DFT results

Compound; Symmetry; Case; observed; Theory; Remark; Result
CrB-type YbSi; Cmcm; (001) surface; -; r2SCAN+rVV10; -; work function φ 3.34 eV
Mg2NiF6; P42/mnm; -; -; PBE+U; -; maximum site-projected spin moment 1.850 μ_B
tetragonal ZnFeRbAs₂; I4̄m2, No. 119; -; -; r2SCAN linear response, mean field; -; Néel temperature in the mean-field approximation (linear response) 1256 K
beta-Sn; I41/amd; -2.4% biaxial strain in the (001) plane; unstrained Sn (beta-Sn, body-centred tetragonal, I41/amd): highest zone-centre phonon = 125.1 cm⁻¹ (300 K, Raman scattering); GFN1-xTB (tight binding); without LO-TO splitting; ω_max(Γ) 234 cm-1
monoclinic VCrO₃; P2/c, No. 13; -; -; r2SCAN+U; -; "maximum magnetic moment on an individual atom 2.40 μ_B; net magnetization 0.00 T; energy by which FM order is favored over the best competing order -21 meV per magnetic atom"
rhombohedral In₂Sc₂YN₅; R3m, No. 160; neutral nitrogen vacancy defect (site 5 of 5), supercell of 30 atoms; -; r2SCAN meta-GGA; -; "average nearest-neighbor outward relaxation at the defect site 0.064 angstrom; maximum displacement of a host atom from its unrelaxed position 0.146 angstrom"
(211)-oriented cubic CdCu₂Zr surface; Fm3̄m, No. 225; -; -; r2SCAN meta-GGA; -; γ_surf 1.75 J m⁻²
B2 OsTi; Pm3̄m, No. 221; -; -; AM05; -; "electronic density of states near the Fermi level (within about 0.2 eV) 0.213 states/eV per atom; G_Hill 144.2 GPa; Young's modulus (Voigt–Reuss–Hill average) 368.0 GPa; elastic constant C11 501.4 GPa; elastic constant C12 159.3 GPa; elastic constant C44 128.7 GPa"
hexagonal NbScB₄; P6/mmm, No. 191; -; -; r2SCAN meta-GGA; -; "lowest plasma frequency ω_p along any direction 3.62 eV; ħω_p (largest principal component) 4.78 eV; root-mean-square Fermi speed ⟨v_F²⟩^(1/2) 7.05 10⁵ m/s; electron mean free path–resistivity product λρ_0 18.7 10⁻¹⁶ Ω m²; ρλ along the best axis 15.7 10⁻¹⁶ Ω m²; ρ_0λ along the worst transport axis 30.0 10⁻¹⁶ Ω m²"
orthorhombic Sr₂BiO₆As; Cmc2₁, No. 36; -; -; DFT (PBE); -; "theoretical density 5.36 g cm⁻³; decomposition energy (negative if stable) -24 meV/atom; energy of cohesion 4.84 eV/atom"
tetragonal Ag₇Pd₂Pr; P4/mmm, No. 123; -; -; r2SCAN meta-GGA; -; electrical resistivity at 300 K 9.0 μΩ-cm
La3GdO6; P3m1; -; -; r2SCAN meta-GGA; -; net magnetic moment μ 0.00 μB per atom
trigonal Ta₂HfC₃; P3̄m1, No. 164; -; -; r2SCAN meta-GGA; -; "lowest ω_opt(Γ) (< 0 if imaginary) 101.2 cm-1; basal-plane resistivity due to electron-phonon scattering at 300 K 20.76 μΩ-cm; c-axis resistivity due to electron-phonon scattering at 300 K 21.09 μΩ-cm; e-ph coupling constant 0.660; mean free path l_e of conduction electrons at 300 K 5.492 nm"
Ta3AsTe3; P63/m; element: Te; -; r2SCAN, harmonic; -; square root of the one-axis MSD of tellurium atoms at 298 K calculated with the r²SCAN functional 0.076 angstrom
Na4CdO3; Imm2; -; -; r2SCAN meta-GGA; -; E_form -1.34 eV/atom
C15 Bi₂Cs; -; nonmagnetic calculation; Bi2Cs (Fd-3m): band gap = 0 eV (a metal, no gap); r2SCAN meta-GGA; -; computed bandgap energy 0.00 eV
rhombohedral LiO₃Br; R3m, No. 160; -; -; PBE+D3(BJ); -; hole eff. mass (directional harmonic avg.) 1.104 m_e
triclinic Fe₄O₈H₃; P1, No. 1; -; -; r2SCAN+U; -; "theoretical density 3.95 g cm⁻³; decomposition energy (negative if stable) 84 meV/atom"
orthorhombic NbTi₂O₂N₃; Cmcm, No. 63; -; -; DFT (PBEsol); -; V/N 11.7 Å³ per atom
LuSn2; Cmcm; -; -; r2SCAN meta-GGA; -; E_form -0.51 eV/atom
orthorhombic InTlCl₂; Pmma, No. 51; -; -; r2SCAN+rVV10; -; net magnetic moment μ 0.00 μB per atom
orthorhombic CuAgS; Cmcm, No. 63; -; -; a calculation of effective masses (r2SCAN on HSE06's structure, without spin-orbit coupling); -; "hole effective mass in the lightest direction 0.26 m_e; highest hole effective mass in any crystal direction 2.16 m_e; separation ΔE between the top valence band and the next lower band at the hole band edge 0.22 eV; minimum interband spacing to the next-higher band over near-edge electron states 0.81 eV; minimum energy spacing between the highest and second-highest valence bands near the band edge 0.08 eV; abs(E_c↑ − E_c↓) 0.00 eV"
cubic La₄SbP₃; Pm3̄m, No. 221; -; -; PET-OMAD-S (machine-learned potential); -; "polycrystalline shear wave velocity 1.766 km s⁻¹; elastic-constant Debye temperature T_D 194.1 K"
monoclinic Ni₂Fe₃; C2/m, No. 12; -; -; MACE-MPA-0 (machine-learned potential); -; lowest ω_opt(Γ) (< 0 if imaginary) 115.8 cm-1